- Fe₂NbV₃(PO₄)₆ (P1): r²SCAN+U mean Fe Bader volume 11.4 Å3, mean Nb Bader volume 8.9 Å3, mean V Bader volume 7.9 Å3, mean P Bader volume 2.8 Å3, mean O Bader volume 15.3 Å3
- HfZrSbP (P63mc): r²SCAN volume 20.9 A^3/atom
- YTiAl₄ (F-43m): N12 min. optical phonon freq. at Γ (imag. as negative) 181.3 cm⁻¹
- (100)-oriented PbSe₂ surface (Pa-3), Se-terminated, with Pb beneath, from the bulk band edges: r²SCAN+rVV10 surface EA 3.63 eV
- YCu₃I₆ (P-31c): r²SCAN+U, at the ground state's structure Ce(III) 5d level depth below E_C (est.) 0.55 eV
- SrCdB₂O₅ (C2/c), T/K = 600: r²SCAN frequency at which the normalised accumulated lattice thermal conductivity for 100 nm crystallites reaches 50% 49 cm⁻¹, frequency at which the normalised accumulated lattice thermal conductivity for 100 nm crystallites reaches 90% 152 cm⁻¹
- Ca2MnCu3As4 (P-4m2): r²SCAN (remark: metallic, and in good metals electrons carry most of the heat) Pugh ratio (K/G) 2.31, speed of longitudinal sound waves 4.73 km s⁻¹, speed of sound (transverse waves) 2.47 km s⁻¹, Debye velocity 2.77 km s⁻¹, Θ_D 314 K, amorphous limit of the lattice thermal conductivity 0.78 W m⁻¹ K⁻¹
- CoV₂O₆ (Pbcn): r²SCAN+U (remark: the magnetic order is undecided) maximum on-site magnetic moment 2.57 μ_B, saturation magnetisation μ_0M_s 0.39 T, energy of the lowest non-ferromagnetic order relative to the ferromagnetic state 0.0 meV per magnetic atom [lab value: CoV2O6 (C2/m): ordered moment = 4.77 μB (for Co, 4 K, neutron powder diffraction); CoV2O6 (P-1): saturation moment per atom = 0.3222 μB (powder, in a saturating field, 2 K, magnetisation isotherm)]